DFT results

When NaLuF4 (I4/mcm) is calculated with r²SCAN, the shear modulus G is 40.4 GPa and the E is 102 GPa. When AlSb (F-43m) is calculated with PBEsol, the G_VRH is 29.19 GPa, the polycrystalline Young's modulus (Hill) is 74.20 GPa, the elastic modulus C11 is 80.97 GPa, the elastic modulus C12 is 40.58 GPa and the elastic modulus C44 is 37.36 GPa. As measured, it has a shear modulus of 33 GPa (polycrystal, 298 K), a Young's modulus of 79.4 GPa (zincblende, isotropic polycrystal average), a C11 of 89.39 GPa (sphalerite, 300 K, ultrasonic wave propagation), a C12 of 43.4 GPa (single crystal, 300 K) and a C44 of 40.8 GPa. When KNb2F6 (Cc) is calculated with r²SCAN, the mean atomic volume is 13.6 Å^3/atom. We ran derived from harmonic phonons (r²SCAN+U, with PBEsol+U's Born charges) on Li2Ni2TiO5 (P-1) and found that its CV/V (r2SCAN+U, harmonic, T = 298 K) is 3.56 MJ/(m³·K). We ran r²SCAN+rVV10 on RbSbTe2 (Fd-3m) and found that its net spin moment is 0.00 Bohr magnetons per atom. When SrNi₂As₂ (I4/mmm) is calculated with BEEF-vdW, the theoretical band gap is 0.00 eV. When it is measured, the band gap is 0 eV (a metal, no gap). We ran r²SCAN+rVV10 on orthorhombic Bi2Se3 (Pnma) and found that its mean atomic volume is 28.4 Å^3/atom. Measurements on Bi2Se3 (Pnma) find a volume of 28.11 Å³/atom (diffraction). When InSbBr₆ (C2) is calculated with r²SCAN, the electron effective mass is 1.26 m0. When rock-salt ScBi (Fm3̄m) is calculated with r²SCAN, the r2SCAN resistivity of a square wire of width 8 nm at 300 K is 68.7 μΩ cm. We ran r²SCAN on KOH (P4/nmm) and found that its mass density is 2.30 g/cm3, its energy relative to the most stable decomposition products is 40 meV per atom and its E_coh per atom is 3.41 eV/atom. Experiment gives KOH (P21/m) a cohesive energy of 980.82 kJ/mol, or 3.3885 eV per atom (enthalpy of atomisation at 298.15 K). Experiment gives KOH (α, P21/m) a density of 2.12 g/cm³ (298 K). We ran HSE06@PBE on ordered W₀.₂₅Mo₀.₇₅Te₂ (P6̄m2) and found that its theoretical band gap is 1.09 eV. We ran PBE on Co3Cr5O12 (R3) and found that its mean atomic volume is 9.4 Å^3/atom.